## CoI2 (CdI2 type, P-3m1, Z = 1)
Lab-measured results
cell volume: 90.85 Å³

## WSi2 (MoSi2 type, I4/mmm, Z = 2)
Lab-measured results
cell volume: 80.83 Å³

## La (hexagonal, P63/mmc, 4 atoms per cell)
Lab-measured results
cell volume: 149.3 Å³

## BaY2CuO5 (Pnma, 36 atoms per cell, diffraction)
Lab-measured results
cell volume: 492.2 Å³

## Tb (α, close-packed hexagonal, P63/mmc, 2 atoms per cell, 297 K)
Lab-measured results
cell volume: 64.13 Å³

## NaAmH9C6O8 (P213, 100 atoms per cell, 100 K, diffraction)
Lab-measured results
cell volume: 1190 Å³

## HgSe (zincblende, F-43m, Z = 4, 300 K)
Lab-measured results
cell volume: 225.3 Å³

## C8H6CdN4O4 (Fdd2, 184 atoms per cell, 298 K, diffraction)
Lab-measured results
cell volume: 1851 Å³

## KBiO2 (C2/c, Z = 4, diffraction)
Lab-measured results
cell volume: 302.7 Å³

## H9C6NO2 (P212121, Z = 4, 100 K, diffraction)
Lab-measured results
cell volume: 643.5 Å³

## GdCu2Si2 (ThCr2Si2 type, I4/mmm, 10 atoms per cell, powder, 300 K, X-ray diffraction)
Lab-measured results
cell volume: 159.2 Å³

## BaTm2NiO5 (Pnma, Z = 4, diffraction)
Lab-measured results
cell volume: 481.5 Å³

## ErBi2IO4 (P4/mmm, 8 atoms per cell, diffraction)
Lab-measured results
cell volume: 144.5 Å³

## NaGd3GeS7 (hexagonal, P63, 24 atoms per cell, single crystal)
Lab-measured results
cell volume: 488.8 Å³

## AlPO4 (high-cristobalite, F-43m, 24 atoms per cell, 573 K, powder XRD Rietveld)
Lab-measured results
cell volume: 372.8 Å³

## Mg3La (D0_3, Fm-3m, Z = 4)
Lab-measured results
cell volume: 418.2 Å³

## ScFe2Si2 (Pbcm, Z = 4, diffraction)
Lab-measured results
cell volume: 268.9 Å³

## Rb3Sb2Au3 (R-3m, hexagonal axes, Z = 3, diffraction)
Lab-measured results
cell volume: 779.8 Å³

## Er2Mn3Si5 (P4/mnc, 40 atoms per cell, diffraction)
Lab-measured results
cell volume: 602 Å³

## Ba3Ho4O9 (R3, hexagonal axes, 48 atoms per cell, diffraction)
Lab-measured results
cell volume: 809.3 Å³

## Hg3TeO6 (cubic, Ia-3, 160 atoms per cell)
Lab-measured results
cell volume: 2402 Å³

## LiPr2HO3 (Immm, 14 atoms per cell, 298 K, neutron powder diffraction)
Lab-measured results
cell volume: 165.6 Å³

## TiCr2 (α, C15, MgCu2 type, Fd-3m, Z = 8, Cr-rich side of homogeneity range)
Lab-measured results
cell volume: 331.1 Å³

## TbN (NaCl type, Fm-3m, Z = 4)
Lab-measured results
cell volume: 120 Å³